Simulation summary

r2SCAN run on Ca3Pt2Ga3 (#63) finished: N_3d(EF) of Ca in states/(eV·Ca atom) = 0.37, N_5d(EF) of Pt in states/(eV·Pt atom) = 0.25, N_4s(EF) of Ga in states/(eV·Ga atom) = 0.050, N_4p(EF) of Ga in states/(eV·Ga atom) = 0.76
r2SCAN run on TiFePd4 (#65) finished: E_f = -0.41 eV/atom
a hybrid's calculation of manganese's light (HSE06 ΔSCF on r²SCAN+U's structure, scaled to measurement) run on CaGeO3 perovskite (#62), ion: Mn2+, site: Ca finished: Mn²⁺ emission energy = 2.14 eV
r²SCAN+rVV10 with HSE06 band edges run on YPt2(100) (Fd-3m) on a MoO3(100) (Pnma) substrate (remark: this method failed a lab check: a barrier's change between two metals on one substrate) finished: electron barrier height = 0.16 eV, hole barrier height = 3.05 eV
r²SCAN+U run on Mn4SiO7 (#173) finished: electron density-of-states effective mass = 21 m₀, conduction band effective density of states Nc at room temperature = 2.4e+21 cm^-3, gap to the next-higher conduction band in the same spin channel = 0.00 eV, hole effective mass = 6.7 m₀, hole density-of-states effective mass = 14 m₀, valence-band effective DOS at room temperature = 1.3e+21 cm^-3
r2SCAN run on SrPtIn2 (#63) (remark: without LO-TO splitting) finished: highest phonon wavenumber at q = 0 (without LO–TO splitting) = 155 cm^-1
r²SCAN+SOC run on MnO2 (#58) finished: maximum spin magnetic moment on a single atom = 2.684 μ_B, maximum absolute local orbital moment = 0.017 μ_B [measured: MnO2 (rutile, P42/mnm): ordered moment 2.34 μB (for Mn, neutron scattering)]
r2SCAN run on Y4GaCSb (Cmcm) (remark: metallic, and in good metals electrons carry most of the heat) finished: Pugh ratio (K/G) = 1.56, longitudinal wave velocity = 5.07 km s⁻¹, transverse acoustic velocity = 2.98 km s⁻¹, Debye velocity = 3.30 km s⁻¹, characteristic Debye temperature Θ = 336 K, minimum lattice thermal conductivity κ_min = 0.72 W/m·K